Calculated properties

| formula | space group | case | method | result | experiment |
|---|---|---|---|---|---|
| AsBiGa2 | I-42d | - | r2SCAN+rVV10 | mean atomic volume 27 A^3/atom | - |
| MoO8WZr | P3m1 | - | r2SCAN+rVV10 | mean atomic volume 15 A^3/atom | - |
| ordered MoReS0.5Se3.5 | Cm | - | rev-vdW-DF2 | mean atomic volume 20 A^3/atom | - |
| Ca3InPt8 | R3m | - | r²SCAN | average Bader volume of Ca 12.6 Å^3; average Bader volume of Pt 20.6 Å^3; average Bader volume of In 18.6 Å^3 | - |
| Cu3Ni2Sr | P6/mmm | - | PET-OMat-S (machine-learned potential) | lowest optical-branch frequency at the BZ center (negative for an imaginary mode) 95.42 1/cm | - |
| GeMgNiO4 | Imma | - | r2SCAN+U | hull distance 0.0 meV atom⁻¹; D_calc 5.21 g cm⁻³ | - |
| Zn3CdTe4 | Amm2 | - | HSE06 | mean atomic volume 32 A^3/atom | - |
| L21 InMnPd2 | - | (001)-plane biaxial strain: +1% | LDA | density of states N(E) averaged over approximately E_F ± 0.2 eV 0.500 states/eV per atom; average Fermi velocity 6.365 10⁵ m/s; spin polarisation of the electronic states near the Fermi level -26.33 %; largest on-site spin moment 3.619 μB; magneto-crystalline anisotropy energy per atom (positive values indicate an easy axis) 0.020 meV atom⁻¹; magneto-crystalline anisotropy energy (MAE) per volume (positive values favour an easy axis) 0.210 MJ/m³ | unstrained InMnPd2 (cubic, Fm-3m): ordered moment = 4.3 μB (for Mn, 4.2 K) |
| Br3MnTl | Pnma | - | HSE06 | maximum absolute site-projected moment within Mn spheres 4.52 μB | - |
| Nd2W3O12 | C2/c | - | r²SCAN | mean atomic volume 15 A^3/atom | volume = 14.36 Å³/atom (293 K, diffraction) |
| Fe3Sc2Si | P6_3/mmc | - | r2SCAN + SOC | orbital contribution to the Sc magnetic moment with spins oriented along the c axis -0.002 μB; Sc orbital moment for magnetization along the a axis -0.001 μB | - |
| Ba5Sb | C2/m | - | r²SCAN | V_zz at the Sb nucleus -11.0 ×10²¹ V/m²; η of the EFG at Sb 0.56; magnitude of C_Q(Sb) 144 MHz; highest NQR transition frequency for Sb 41.0 MHz | - |